First-principles data

With r2SCAN and r2SCAN+rVV10, we obtain for BaCaMgSb2 (Cmc21, #36) an electronic permittivity of 9.14, an ionic permittivity of 7.45, a refractive index of 3.02, a birefringence of 0.045, a reflectance below the gap of 0.253 and an electronic polarisability of 28.8 Å³ per formula unit.

With DFT (r2SCAN), we obtain for InTiS2 (R-3m, #166) an absorption of a small sphere in water (400 to 700 nm) of 33 μm²/μm³ and an absorption of a small sphere in water (700 to 1350 nm) of 4.9 μm²/μm³.

Calculations on Fm-3m NbN(100) on P-43n Ag3PO4(100) with r2SCAN+rVV10 yield a shortest distance across of 2.06 Å and an interface dipole of -2.17 eV.

With PET-MAD, on structures that it relaxed and DFT didn't, we obtain for the (11-20) facet of Ti2TaMo2 (R-3m, #166) (remark: on (11−20), with the saddle 0.53 eV below the gas) a barrier to splitting gaseous H2O by a learned potential, which relaxed the structures of 0.00 eV.

Calculations on NiTa2Te2O10 (P-1, #2) with r2SCAN+U yield a magnetic moment of 0.00 μB per atom.

With r2SCAN with HSE06 band edges, we obtain for crystalline TaTiN2/HfSiO4, with 7 interfacial O atoms per nm² (remark: a learned potential made the glass; doubtful) a hole barrier of 3.587 eV.

With r2SCAN+rVV10, we obtain for the (10-12) facet of SrCuSb (P63/mmc, #194) (terminated by CuSb over 2 Sr) a tensile surface stress averaged over directions of 0.1 N/m.

Calculations on the rock-salt LiF (100)/trigonal CaZn2P2 (10-11) interface, lattice match 2 with r2SCAN+rVV10 yield a work of separation of 0.327 J/m², a shortest distance across of 2.43 Å and an interface dipole of -0.739 eV.

With DFT (r2SCAN), we obtain for the point defect V_Ti[0] in ordered Hf0.5Ti0.5Al2 (F-43m, #216) (periodic cell with 48 atoms) a mean outward shift of the defect site's first shell of neighbours of 0.024 Å and a largest shift of a host atom of 0.037 Å.

Calculations on a-Ge–Sb–Te (30 at.% Ge, 18 at.% Sb and 52 at.% Te) with r2SCAN+rVV10 (remark: a learned potential made the glass) yield a density of 5.68 g/cm³.

Calculations on Ta3N5 (Cmcm) with DFT (r2SCAN) yield an energy above hull of 0.0 meV/atom, a cohesive energy of 7.25 eV/atom, a density of 9.95 g/cm³ and a formation energy with spin-orbit coupling of -1.268 eV/atom. As measured, it has a density of 9.85 g/cm³ and a formation enthalpy of -849.8 kJ/mol (powder, high-temperature oxide melt drop solution calorimetry).

Calculations on ScTiTe4 (P2/m, #10) with r2SCAN+rVV10 yield a states at Fermi level with spin-orbit coupling of 0.31 per eV per atom.

With DFT (r2SCAN), we obtain for rubidium aluminium molybdate (P-3m1, #164) an electron mass (in the ab plane) of 5.6 m_e and an electron mass (along c) of 6.7 m_e.

Calculations on the (110) surface of Ti5NbCo4 (P4/mmm) (6.3 Å film) with PBEsol+DMFT yield a largest lasting moment of a d shell in the paramagnet of 0.338 μB, a largest instantaneous moment of a d shell of 1.806 μB and a mass enhancement of the quasiparticles of 1.352.

With DFT (r2SCAN), we obtain for Ag5InSn (C2/c, #15) a density of 9.53 g/cm³, an energy above competing phases of 41 meV/atom, a cohesive energy of 2.84 eV/atom and a states at Fermi level of 0.27 per eV per atom.

Calculations on CsAgCdTe2 (I-4m2, #119) with PET-OMat-S+D3(BJ) (machine-learned potential) yield a lowest optical phonon at the zone centre (negative if imaginary) of 27.76 cm⁻¹.

With hybrid DFT (HSE06), we obtain for CuMgNi2O4 (I4/mcm, #140) a magnetic moment of 0.00 μB per atom.

Calculations on gallium sesquioxide (Cmc21, #36) with DFT (r2SCAN) yield a hole mass (along b) of 6.1 m_e, a hole mass (along a) of 8.4 m_e and a hole mass (along c) of 11 m_e.

Calculations on hole-type charge carriers in dipotassium tetrabromozincate (P21, #4) with r2SCAN+SOC yield a Seebeck coefficient at 600 K (doping 1e+18 per cm³) of 688 μV/K, a Seebeck coefficient at 600 K (doping 1e+19 per cm³) of 490 μV/K, a Seebeck coefficient at 600 K (doping 1e+20 per cm³) of 295 μV/K and a Seebeck coefficient at 600 K (doping 1e+21 per cm³) of 122 μV/K.

Calculations on lead scandium antimonate (C2/c, #15) with r2SCAN shifted to the HSE06 gap+SOC yield an onset of direct absorption at 1 per μm of 3.63 eV, a calculated onset above band gap of 0.06 eV, an onset of direct absorption at 10 per μm of 4.22 eV, a direct absorption at 589 nm of 0.00 per μm and an efficiency of an ideal solar cell 0.5 μm thick by direct absorption of 0.8 %.

Calculations on ZrNb2WP4 (Pmm2, #25) (same cell size and shape as TaNb2WP4) with DFT (r2SCAN) yield an electron-phonon coupling constant λ of 0.202 and an electrons' mean free path at 300 K of 7.886 nm.

Calculations on amorphous Si33B26H22N19 at 2.500 g/cm³ with DFT (r2SCAN) (remark: a learned potential made the glass) yield a static dielectric constant of 13.3.

Calculations on TiNb2Se6 (C2/m) with r2SCAN+rVV10 yield an elastic constant (C44) of 40.5 GPa, an elastic constant (C55) of 27.1 GPa, an elastic constant (C66) of 26.8 GPa, an elastic constant (C15) of 3.6 GPa, an elastic constant (C25) of 10.3 GPa and an elastic constant (C35) of 27.5 GPa.

With rev-vdW-DF2, we obtain for ScFe2SiC (Cmcm, #63) a calculated band gap of 0.00 eV.

With vdW-DF-cx, we obtain for the (010) facet of Pt7Cu4 (P-1, #2) (9.2 Å slab) (remark: doubtful: it includes the strain energy of another functional's geometry) a surface energy of 2.48 J/m².

With AK13, we obtain for Ag3TeF (R3, #146) a hole mass (harmonic mean over directions) of 0.642 m_e.

Calculations on Ti6RhTe2 (P-62m, #189) with DFT (r2SCAN) yield a calculated band gap of 0.00 eV.

Calculations on the (100) facet of Ti2Pd3 (Cmcm, #63) (14.1 Å slab) with DFT-PBEsol yield a density of states within about 0.2 eV of the Fermi level of 1.227 states/eV per atom.

With hybrid DFT (HSE06), we obtain for Ca2FeO4 (Cmce, #64) a calculated band gap of 0.00 eV.

With r2SCAN+rVV10, we obtain for ZrTiS4 (P2/m) (remark: without LO-TO splitting) a highest zone-center phonon of 352 cm⁻¹.

Calculations on Ga2Se2S (Cm, #8) with HSE06+D3(BJ) yield a calculated smallest direct gap of 1.975 eV.

Calculations on BeMoN2 (P63mc) with derived from r2SCAN and from AFQMC on cohesion (with the RPA's size correction) yield a cohesive energy by AFQMC per volume of 0.667 eV/Å³.